Simulation summary

* vanadium(IV) oxyfluoride [P31, #144]: r2SCAN+U formation energy per atom -2.9 eV per atom
* ZrTiO3 [P21, #4]: r2SCAN+U formation energy per atom -3.3 eV per atom
* VFe5Si4 [P4/mmm, #123]: DFT (r2SCAN) formation energy per atom -0.2 eV per atom
* NiIrWO6 [Cmm2, #35]: DFT (r2SCAN) formation energy per atom -1.6 eV per atom
* Ti4AlSn [P-6m2, #187]: LAK formation energy per atom -0.3 eV per atom
* Li2InGaS4 [I-4]: DFT (r2SCAN) formation energy per atom -1.2 eV per atom
* GdPd3 [Pm-3m, #221]: PBE+D3 formation energy per atom -0.9 eV per atom; vs experimental value: formation enthalpy -319 kJ/mol (powder, direct synthesis calorimetry)
* TmPO4 [I41/amd]: SCAN formation energy per atom -3.3 eV per atom; vs experimental value: formation enthalpy -1965 kJ/mol, or -3.394 eV/atom (powder, 298.15 K, oxide-melt solution calorimetry)